Calculated properties

- Al3PSb2 (P3m1), on the lattice of Ga3PSb2: r2SCAN theoretical bandgap energy 0.79 eV
- PrSeBr (P21/c): HSE06 (remark: 4f levels left out) theoretical bandgap energy 2.97 eV
- CaRhSi4 (C2/m): r2SCAN theoretical bandgap energy 0.00 eV
- CaO8PtV2 (P-3m1): HSE06 theoretical bandgap energy 3.39 eV
- Hg3ZnSe4 (R3m), -1% biaxial strain in the (11-20) plane: r²SCANh theoretical bandgap energy 0.21 eV
- AuRh2Se4 (Fd-3m): HSE06 theoretical bandgap energy 0.00 eV
- K2S4SrZn2 (C2/m): SCAN0 theoretical bandgap energy 4.12 eV
- Ag2HgI4 (silver mercuric iodide) (P-42m): r²SCAN+rVV10 theoretical bandgap energy 1.36 eV; vs experiment: Ag2HgI4 (I-4): band gap = 2.45 eV (nanostructure, diffuse reflectance)
- AlCuIr2 (Fm-3m): PBEsol+SOC theoretical bandgap energy 0.00 eV
- AsFO (Cc), +2% biaxial strain in the (100) plane: HSE06+D3 theoretical bandgap energy 5.57 eV
- Ho5YN4 (P-3m1): r2SCAN (remark: 4f levels left out) theoretical bandgap energy 0.00 eV
- YNiSi (Pnma): r2SCAN theoretical bandgap energy 0.00 eV
- Pd2AuIn (Pmma): r2SCAN theoretical bandgap energy 0.00 eV
- Zn(OH)2 (zinc dihydroxide) (P212121): HSE06 theoretical bandgap energy 4.93 eV
- CoBr2·4H2O (P21/c): HSE06 theoretical bandgap energy 4.63 eV
- Cl4MnNa (C2/c): HSE06 theoretical bandgap energy 2.50 eV